First-principles data

## barium strontium niobium oxide Ba$_3$SrNb$_2$O$_9$ [P6$_3$/m]
r²SCAN results
shear modulus of elasticity: 39 GPa
E-modulus: 102 GPa

## GeSi2O6 [C222], -0.8% biaxial strain in the (001) plane
r²SCAN results
first-shell Si bond distance (max.): 1.611 angstrom
out-of-plane strain normal to (001): 0.972 %

## CuAl$_2$(P$_2$O$_7$)$_2$ [P2$_1$/c]
r²SCAN+U results
2p orbital population per O atom (occupied states): 5.1
oxygen 2p band centre (filled states only, valence band top at zero): -3.19 eV

## K2UF6 [P-62m]
r²SCAN+U results
remark: without LO-TO splitting
maximum zone-center phonon frequency (no LO-TO splitting): 456 cm-1

## ε-Cu3Sn [Pmmn]
r²SCAN results
RMS atomic displacement (Cu, a axis, 298 K): 0.091 angstrom
rms displacement of Cu along the b axis at 298 K: 0.105 angstrom
Cu c-axis RMS displacement at 298 K: 0.110 angstrom
RMS atomic displacement (Sn, a axis, 298 K): 0.085 angstrom
rms displacement of Sn along the b axis at 298 K: 0.081 angstrom
Sn c-axis RMS displacement at 298 K: 0.088 angstrom

## lanthanum nickel antimonide La$_6$NiSb$_2$ [P-62m]
r²SCAN+rVV10 results
logarithmic derivative of the magnetic moment with respect to volume: 4.28
bulk modulus (K): 46.0 GPa

## B2 ZrRu [Pm-3m]
GGA-PBEsol results
density of states N(E) averaged over approximately E$_F$ ± 0.4 eV: 0.378 states/eV per atom
ω$_{max}$(Γ) of the simulation cell: 228.2 cm-1

## amorphous 85TiO$_2$-10BaO-5ZrO$_2$ (mol%)
r²SCAN+rVV10 results
remark: a learned potential made the glass; this method failed its lab check; its conductivities tend to be low
Allen-Feldman thermal conductivity at 100 K: 0.471 W/mK
Allen-Feldman thermal conductivity at 150 K: 0.690 W/mK
Allen-Feldman thermal conductivity at 200 K: 0.849 W/mK
Allen-Feldman thermal conductivity at 250 K: 0.964 W/mK
Allen-Feldman thermal conductivity at 400 K: 1.15 W/mK
Allen-Feldman thermal conductivity at 500 K: 1.21 W/mK

## intermetallic Nb$_4$FeIr$_3$ [I4/mmm]
rev-vdW-DF2 results
density of states N(E) averaged over approximately E$_F$ ± 0.2 eV: 1.003 states/eV per atom

## hafnium titanium silicide Hf$_2$Ti$_3$Si$_4$ [P2$_1$/c]
r²SCAN results
interband part of Im ε(ω) at a photon energy of 0.5 eV: 57
interband part of Im ε(ω) at a photon energy of 0.75 eV: 32
interband part of Im ε(ω) at a photon energy of 1 eV: 24
interband part of Im ε(ω) at a photon energy of 1.25 eV: 21
interband part of Im ε(ω) at a photon energy of 1.5 eV: 21
interband part of Im ε(ω) at a photon energy of 2 eV: 18

## WTi$_2$SiC$_4$ [P3m1], (11-20)-oriented surface, 8.1 Å thick film
DFT-LDA results
density of states N(E) averaged over approximately E$_F$ ± 0.2 eV: 0.419 states/eV per atom

## barium platinum gold sulfide Ba$_6$PtAu$_2$S [R3]
r²SCAN results
formation energy from the elements: -0.96 eV atom⁻¹

## HfTi$_3$C$_3$N [Pm]
r²SCAN results
formation energy from the elements: -1.24 eV atom⁻¹

## ordered Mg$_{0.5}$Cd$_{0.5}$Te [Pmc2$_1$], Te interstitial, at the chemical potential limit most favorable to the defect
r²SCAN+rVV10 with HSE06 band edges results
remark: further charges may be stable
defect formation energy ΔH$_D$,q (q = -2, E$_F$ = E$_V$): 6.10 eV

## Ca$_4$MgAl$_2$Si$_3$O$_{14}$ [P1], p-type carriers
HSE06 + SOC results
remark: The holes are so heavy that they may hop rather than move in bands, which the calculation assumes
S at carrier concentration 1e+18 cm⁻³ and T = 600 K: 741 uV/K
S at carrier concentration 1e+19 cm⁻³ and T = 600 K: 543 uV/K
S at carrier concentration 1e+20 cm⁻³ and T = 600 K: 343 uV/K
S at carrier concentration 1e+21 cm⁻³ and T = 600 K: 134 uV/K

## Na$_4$CoPoO$_6$ [P2/c]
r²SCAN+U results
V$_{zz}$ at the Co nucleus: 10.3 ×10²¹ V/m²
cobalt electric field gradient (EFG) asymmetry parameter: 0.69
magnitude of e²qQ/h at the Co site: 105 MHz
maximum cobalt nuclear quadrupole resonance (NQR) frequency: 21.4 MHz
V$_{zz}$ at the Po nucleus: -1.22 ×10²¹ V/m²
polonium electric field gradient (EFG) asymmetry parameter: 0.69

## molybdenum phosphide (MoP) [P6$_3$/mmc]
r²SCAN results
elastic Debye temperature θ$_D$: 620.9 K
measured: MoP (hexagonal WC-type, P-6m2): Debye temperature = 573 K (single crystal, calorimetric, specific heat)

## Ca2Pd6P [C2/m]
r²SCAN results
product of resistivity and electron mean free path along the least favourable axis: 27.1 ×10⁻¹⁶ Ω m²

## Ti$_4$GeB$_4$N [R-3m]
GGA-PBEsol results
cell volume per atom: 10.1 A^3/atom

## c-boron nitride, C–Be complex (C$_{B}$–Be$_{B}$)
r²SCAN results
metastable trap level E$_t$ − E$_v$ (-/2-): 4.95 eV

## intermetallic Mn$_2$Ga [Pnma]
r²SCAN results
shear modulus of elasticity: 53.3 GPa
E-modulus: 130 GPa
Poisson's ratio σ: 0.22
mass per unit volume: 6.90 g cm⁻³
bulk modulus (K): 76.2 GPa
elastic anisotropy index Aᵁ: 1.1

## calcium silver antimonide CaAgSb [P6$_3$mc]
r²SCAN+rVV10 shifted to the HSE06 gap results
refractive index perpendicular to the c axis at 589 nm: 4.35
RI at 589 nm (along c): 4.45

## ScOBr [Pmmn]
r²SCAN+rVV10 results
V$_{zz}$ at the Sc nucleus: 2.55 ×10²¹ V/m²
scandium electric field gradient (EFG) asymmetry parameter: 0.72
magnitude of e²qQ/h at the Sc site: 13.6 MHz
maximum scandium nuclear quadrupole resonance (NQR) frequency: 2.75 MHz
V$_{zz}$ at the O nucleus: 0.25 ×10²¹ V/m²
oxygen electric field gradient (EFG) asymmetry parameter: 0.87

## Ge$_2$SiN$_4$ [R3m]
r²SCAN results
lowest q = 0 optical phonon frequency ν$_{opt}$ (minus sign if imaginary): 152.9 cm-1
average lattice thermal conductivity at 300 K: 43.82 W/mK
lattice thermal conductivity perpendicular to the c axis at 300 K: 43.61 W/mK
isotropic average of the lattice thermal conductivity tensor at 300 K in the absence of isotopic disorder: 46.17 W/mK